Experimental results

formula	conventional cell volume (experimental)
C7H7NO5S (P-1, Z = 2, 130 K, diffraction)	439.1 Å³, or 10.45 Å³ per atom
Br (Cmce, 8 atoms per cell, 5 K, diffraction)	255.1 Å³, or 31.89 Å³ per atom
LiBH4 (P63mc, Z = 2, single crystal, 535 K, single-crystal X-ray diffraction)	113.9 Å³, or 9.49 Å³ per atom
Fe (δ, bcc, Im-3m, 2 atoms per cell)	25.15 Å³, or 12.58 Å³ per atom
ThC (Fm-3m, 8 atoms per cell, diffraction)	195.7 Å³, or 24.46 Å³ per atom
U (γ, bcc, Im-3m, 2 atoms per cell, above 776 C)	43.76 Å³, or 21.88 Å³ per atom
C11H4F4I2 (P-1, 42 atoms per cell, 296 K, diffraction)	628.7 Å³, or 14.97 Å³ per atom
C2H6O2 (P212121, 40 atoms per cell, 220 K, neutron powder diffraction)	326.3 Å³, or 8.16 Å³ per atom
CsCu2Cl3 (Cmcm, 24 atoms per cell, diffraction)	632.5 Å³, or 26.35 Å³ per atom
Ba2La3F(SiO4)3 (apatite, P63/m, Z = 2)	620.1 Å³, or 14.76 Å³ per atom
Ni3Al (L1_2 (γ'), Pm-3m, 4 atoms per cell, 298 K, stoichiometric)	45.5 Å³, or 11.37 Å³ per atom
Ca2RuO4 (Pbca, 28 atoms per cell, 180 K, neutron powder diffraction)	355.4 Å³, or 12.69 Å³ per atom
LaInNi5 (P63/mmc, 28 atoms per cell, single crystal, single-crystal X-ray diffraction)	424.9 Å³, or 15.18 Å³ per atom
ZnO (hexagonal, P63mc, Z = 2)	47.58 Å³, or 11.90 Å³ per atom
Ce2Mg17 (P63/mmc, 38 atoms per cell, diffraction)	951.8 Å³, or 25.05 Å³ per atom
PuTe2O6 (P21/c, Z = 4, diffraction)	537.2 Å³, or 14.92 Å³ per atom
Pr2O3 (hexagonal La2O3 type, P-3m1, 5 atoms per cell)	77.01 Å³, or 15.40 Å³ per atom
Cu2Sb (tetragonal, P4/nmm, Z = 2)	97.47 Å³, or 16.25 Å³ per atom
YFe2 (Fd-3m, 24 atoms per cell)	398.7 Å³, or 16.61 Å³ per atom
CsCo2Se2 (I4/mmm, 10 atoms per cell, 100 K, neutron powder diffraction)	222 Å³, or 22.20 Å³ per atom
LiFePHO5 (P-1, Z = 2, diffraction)	175 Å³, or 9.72 Å³ per atom
NpP (Fm-3m, Z = 4, 300 K)	177 Å³, or 22.13 Å³ per atom
EuZrS3 (Pnma, Z = 4, 296 K, diffraction)	445.5 Å³, or 22.28 Å³ per atom
LiSn (I41/amd, Z = 12, experimental cell quoted from ICSD 107516)	491 Å³, or 20.46 Å³ per atom
Cu2ZnSiSe4 (Pmn21, Z = 2, 295 K, X-ray powder diffraction)	340.2 Å³, or 21.26 Å³ per atom
DyH9C4N2O8 (Pca21, 96 atoms per cell, 180 K, diffraction)	912.9 Å³, or 9.51 Å³ per atom
Yb2RuH6 (H6RuSr2 type, Fm-3m, 36 atoms per cell, X-ray diffraction)	380.8 Å³, or 10.58 Å³ per atom
KRuO4 (I41/a, Z = 4, 3.5 K, neutron powder diffraction)	400.8 Å³, or 16.70 Å³ per atom
GdPd3 (cubic AuCu3 type, Pm-3m, 4 atoms per cell, 300 K, powder X-ray diffraction)	68.51 Å³, or 17.13 Å³ per atom
Co2GeO4 (spinel, Fd-3m, 56 atoms per cell, normal spinel)	575.5 Å³, or 10.28 Å³ per atom
ZrB2 (P6/mmm, 3 atoms per cell, polycrystal, X-ray diffraction)	30.74 Å³, or 10.25 Å³ per atom
CsNbF6 (R-3, hexagonal axes, Z = 3, diffraction structure determination)	437.4 Å³, or 18.22 Å³ per atom